First-principles data

r2SCAN run on Pd4TiSc (No. 63) finished: unsigned quadrupole coupling constant (QCC) of Ti = 13.9 MHz, highest pure quadrupole resonance frequency of titanium = 2.88 MHz
vdW-DF2 run on KFeO2 (Pbca) finished: cell volume per atom = 16.4 Å^3/atom [lab value: volume 15.55 Å³/atom (diffraction)]
r2SCAN run on Zn2Rh2H (No. 64) finished: bulk modulus = 179 GPa
r2SCAN run on ZnNi3Ti2 (No. 123) finished: ħω_p = 3.72 eV, v_F,rms = 2.79 ×10⁵ m/s, ρ_0λ product = 11.0 ×10⁻¹⁶ Ω m², min. plasma freq. = 3.50 eV, largest principal value of ω_p = 3.83 eV, figure of merit ρλ along the optimal transport axis = 10.8 ×10⁻¹⁶ Ω m²
HSE06 run on NiPt5GeSi2 (100) (No. 119), 3.9 Å thick film (remark: doubtful: it includes the strain energy of another functional's geometry) finished: surface energy per unit area = 1.42 J/m^2
r2SCAN with HSE06 band edges run on Cu2Mg2Sr3As4 (No. 164), arsenic-site carbon, Wyckoff position 2d (1/3, 2/3, 0.61) finished: (0/−1) charge transition level above the VBM = 0.02 eV, (0/−1) charge transition level below the CBM = 0.98 eV
r2SCAN+rVV10 run on ThAg3Br2Cl6 (No. 12) finished: imaginary part of the interband dielectric function at 0.5 eV = 3.7, imaginary part of the interband dielectric function at 0.75 eV = 2.2, imaginary part of the interband dielectric function at 1 eV = 1.3, imaginary part of the interband dielectric function at 1.25 eV = 1.1, imaginary part of the interband dielectric function at 1.5 eV = 0.77, imaginary part of the interband dielectric function at 2 eV = 0.41
r2SCAN run on V8C2N (No. 12) finished: carbon electric field gradient (V_zz) = 1.20 ×10²¹ V/m², asymmetry parameter η of the C EFG tensor = 0.72, nitrogen electric field gradient (V_zz) = -1.31 ×10²¹ V/m², asymmetry parameter η of the N EFG tensor = 0.24, unsigned quadrupole coupling constant (QCC) of N = 0.650 MHz, highest pure quadrupole resonance frequency of nitrogen = 0.526 MHz
r2SCAN+rVV10 run on RuKP (No. 129) finished: potassium electric field gradient (V_zz) = -1.00 ×10²¹ V/m², asymmetry parameter η of the K EFG tensor = 0.00, unsigned quadrupole coupling constant (QCC) of K = 1.45 MHz, highest pure quadrupole resonance frequency of potassium = 0.727 MHz, ruthenium electric field gradient (V_zz) = 6.93 ×10²¹ V/m², asymmetry parameter η of the Ru EFG tensor = 0.00
r2SCAN+rVV10 run on C10H6O4N4 (No. 69) finished: electron m* (∥ c) = 0.66 m_0, electron effective mass along b = 5.6 m_0, electron effective mass along the a axis = 8.0 m_0
MACE-MPA-0 (machine-learned potential) run on Ag2Pd5As (No. 139), -2.25% (110) biaxial strain (remark: doubtful: it relaxed to a cell whose proportions differ from the given one's by over 8%) finished: E_strained − E_unstrained = 5.510 meV per atom, avg. in-plane stress (+ = tension) = -2.209 GPa
r2SCAN run on SnAgSc (20-21) (No. 189) finished: surface energy per unit area = 1.08 J/m^2
r2SCAN+rVV10 run on monolayer HfS2 on HfN(100) finished: ideal work of separation (unrelaxed) = 1.99 J/m^2, interfacial separation d_int = 2.62 Å, contact work function = 2.24 eV, shift of the vacuum level caused by the 2D overlayer = 2.74 eV
r2SCAN run on AlInPSb (010) (No. 9), 4.2 Å thick film finished: conduction band minimum below the vacuum level = 3.59 eV
r2SCAN+rVV10 with HSE06 band edges run on Al2SbAs (No. 115), vacancy on the antimony sublattice, under the most favorable growth conditions for the defect (remark: further charges may be stable) finished: ΔE_f(q = +3) with the Fermi energy at the VBM = 2.64 eV, ΔE_f(q = +2) with the Fermi energy at the VBM = 2.55 eV, ΔE_f(q = +1) with the Fermi energy at the VBM = 2.33 eV, ΔE_f(q = 0) with the Fermi energy at the VBM = 2.82 eV, ΔE_f(q = -1) with the Fermi energy at the VBM = 3.29 eV, ΔE_f(q = -2) with the Fermi energy at the VBM = 5.14 eV
r2SCAN run on orthorhombic dimolybdenum carbide (010), Mo2C termination above Mo2C finished: perpendicular relaxation of the outermost molybdenum atoms away from the slab's central plane = -0.24 Å, perpendicular relaxation of the outermost carbon atoms away from the slab's central plane = 0.06 Å
r2SCAN run on Zn3AgY (No. 63) finished: imaginary part of the interband dielectric function at 3 eV = 8.5, imaginary part of the interband dielectric function at 5 eV = 7.2
r2SCAN with HSE06 band edges run on Y2(CN2)3 (yttrium carbodiimide) (No. 167), yttrium-site manganese finished: no-phonon line energy for electron trapping by the defect in charge state 0 = 3.21 eV, reorganization energy for electron capture by the q = 0 defect = 1.06 eV, mean phonon energy ħω for electron capture at q = 0 = 78 meV, lower bound on the Huang–Rhys factor S for electron capture in charge state 0 = 13.5, classical electron capture barrier for charge state 0 = 1.10 eV, peak photon energy emitted if electron capture by the 0 charge state is radiative = 2.15 eV
r2SCAN run on Mg2BO3F (No. 62) finished: average phonon frequency of the Mg atoms = 328 cm⁻¹, average phonon frequency of the B atoms = 921 cm⁻¹, average phonon frequency of the O atoms = 518 cm⁻¹, average phonon frequency of the F atoms = 311 cm⁻¹
r2SCAN run on Fe2CoSnC (Cmmm) finished: bulk modulus = 173 GPa
r2SCAN run on ZrCa6S8 (No. 225) finished: mean net atomic charge of Ca from Bader analysis = 1.52 e, mean net atomic charge of Zr from Bader analysis = 2.24 e, mean net atomic charge of S from Bader analysis = -1.42 e
r2SCAN run on moganite-type aluminum orthophosphate (No. 13) finished: conduction-band Fröhlich electron–phonon coupling constant = 1.96, electron polaron binding energy = 175 meV, electron-polaron mass m_pol = 0.74 m_0, hole polaron coupling constant (Froehlich alpha) = 8.15, mean LO phonon frequency ω_LO = 87 meV
r2SCAN+rVV10 run on GaIn3O6 (No. 146) finished: bulk modulus = 190 GPa
r2SCAN+rVV10 with HSE06 band edges run on alpha-mercuric sulfide, native mercury interstitial, under the most favorable growth conditions for the defect finished: formation energy with the Fermi level at midgap = 1.60 eV